First-principles data

Calculations on crystalline Ti3HfN4 on amorphous HfO2 with 4.5 O/nm² between them with r2SCAN (remark: a learned potential made the glass) yield a work function of the parted electrode of 5.840 eV.

Calculations on triclinic VO(HPO4)·4H2O (P-1) with r²SCAN+U+rVV10 yield a Curie Weiss temperature of 1.3 K.

With r2SCAN, we obtain for the 119Sn Mössbauer spectrum of Y4PdSn8 (Pmm2) a mean isomer shift against CaSnO3 or SnO2 of 2.07 mm/s.

With r2SCAN, we obtain for tetragonal La-Cu-Au-Al compound La2Cu3AuAl4 (P-4m2) a resistivity times mean free path along worst axis of 17.9 ×10⁻¹⁶ Ω m².

Calculations on rhombohedral YBO3 (R-3c) with r2SCAN yield an electron density of states mass of 2.4 m_e, an effective density of conduction states at 300 K of 9.6e+19 per cm³, a distance to the next conduction band of 0.42 eV, a hole mass of 2.1 m_e, a hole density of states mass of 5.3 m_e and an effective density of valence states at 300 K of 3.1e+20 per cm³.

Calculations on trigonal cobalt aluminum silicide Co3Al2Si (P-3m1) with r2SCAN yield a magnetic moment of 0.25 μB/atom.

Calculations on the gallium self-interstitial in monoclinic gallium tin oxide Ga4SnO8 (C2/m) with a hydrogen-like model (on r²SCAN's band mass) (remark: a hydrogen-like estimate) yield a defect's donor level, below the conduction-band bottom of 0.04 eV.

With r2SCAN, we obtain for olivine-type Mn2SiSe4 a Curie Weiss temperature of -276 K. In experiments on it, the Curie-Weiss temperature is -336 K (by magnetic susceptibility, on a polycrystal).

With r²SCAN+rVV10, we obtain for monoclinic C5H13ClN2O2S (P21/m) a hole mass (at 8° from [10−1]) of 2.0 m_e and a hole mass (at 8° from [101]) of 4.9 m_e.

With r2SCAN, we obtain for the cobalt interstitial in rutile TiO2 a volume that one added Co atom takes up of 8.6 Å³ and a change of the cell's net moment with one Co atom added of 2.01 μB.

Calculations on cubic vanadium gold nitride V3AuN (Pm-3m) with r2SCAN yield a plasma frequency of 2.97 eV, a rms Fermi velocity of 2.42 ×10⁵ m/s and a resistivity times mean free path of 14.2 ×10⁻¹⁶ Ω m².

With r2SCAN, we obtain for rhombohedral Mg-Ti-Ir compound MgTi3Ir4 (R-3m) a wavelength (dip in reflectance) of 580 nm and a reflectance (dip in reflectance) of 48 %.

With TM, we obtain for tetragonal V-Cu-Ni compound VCu2Ni (I-4m2) a magnetic moment of 0.31 μB/atom.

Calculations on rhombohedral indium scandium aluminum nitride InScAl3N5 (R3m) (uniaxial strain ε = +1.2% along [0001]) with HSE06 yield a volume of 12.2 Å³/atom.

Calculations on rhombohedral BeCd3S2Se2 (R3m) (at the lattice parameters of BeZn3S2Se2) with evGW@r²SCAN yield a calculated band gap of 2.87 eV.

With r2SCAN, we obtain for a dilute Si impurity in orthorhombic La-Ni-Sn compound LaNiSn (Pnma) (remark: it replaces Sn) a heat of solution at saturation of 0.76 eV and a change of volume of -9.1 Å³ per solute atom.